monoclinic Ni3SrAs2 [C2/m]
functional: r²SCAN
atomic volume: 16.6 Å³/atom

orthorhombic PdNi3Sb3 [Cmcm]
functional: r2SCAN+rVV10
atomic volume: 16.5 Å³/atom

tetragonal ZrNb4C4 [I4/m]
functional: GGA-PBEsol
atomic volume: 12.5 Å³/atom

AgV2(P2O7)2 [P-1]
functional: r2SCAN+U
atomic volume: 12.2 Å³/atom

monoclinic CaAsN [P21/m]
functional: r²SCAN
atomic volume: 18.4 Å³/atom

TiMoGe4 [Cmmm]
functional: r²SCAN
atomic volume: 15.4 Å³/atom

tetragonal Ga3Co4Ta [I4/mmm]
functional: r²SCAN
atomic volume: 12.3 Å³/atom

fcc Pd
functional: GGA-PBEsol
atomic volume: 14.6 Å³/atom
experiment: volume = 14.75 Å³/atom (diffraction)

tetragonal NbAlSr2O6 [I4/m]
functional: MACE-MPA-0+D3(BJ) (machine-learned potential)
atomic volume: 12.0 Å³/atom

orthorhombic SnVTa [Cmcm]
functional: r²SCAN
atomic volume: 17.7 Å³/atom

orthorhombic ordered Mg0.6Zn0.4 [Immm]
functional: rMS-RPBEl
atomic volume: 19.8 Å³/atom

tetragonal Al2Cu4NbTi [P4/mmm]
functional: PET-OMat-S (machine-learned potential)
atomic volume: 13.9 Å³/atom

cubic Al16Fe7Zr6 [Fm-3m]
functional: r²SCAN
atomic volume: 15.5 Å³/atom

monoclinic AlIn2YN4 [Pm]
functional: SCAN
atomic volume: 14.6 Å³/atom

Mg2C3 [Pnnm], -2.4% biaxial strain in the (001) plane
functional: r²SCAN
atomic volume: 12.2 Å³/atom

orthorhombic MgCuCsS2 [Cmme]
functional: r²SCAN
atomic volume: 26.0 Å³/atom